Simulation summary

Within r2SCAN, Rb3TlF6 (I4/mmm) is found to have an average volume per atom of 22.6 Å3/atom. Experiment gives it a volume of 20.11 Å³/atom (diffraction).

Sc₂TiTaN₅ (Cm, monoclinic) was studied in PBEsol, where its average volume per atom equals 11.5 Å3/atom.

Within PET-OMat-S (machine-learned potential), Ti2SiGe (P2/m) is found to have an average volume per atom of 15.4 Å3/atom.

GaAl₂P₃ (P3m1, trigonal) was studied in PBEsol, where its average volume per atom equals 20.4 Å3/atom.

Within WC, BeZnSe2 (R3m) is found to have an average volume per atom of 19.6 Å3/atom.

Within r²SCAN+rVV10, Cd₂PbAs₂ (P3̄m1, trigonal) is found to have an average volume per atom of 25.0 Å3/atom.

Within HSE06, YAgO₂ (P6₃/mmc, hexagonal) is found to have an average volume per atom of 16.5 Å3/atom.

Within rev-vdW-DF2, antifluorite disodium telluride is found to have an average volume per atom of 31.9 Å3/atom. As measured, it has a volume of 32.60 Å³/atom (diffraction).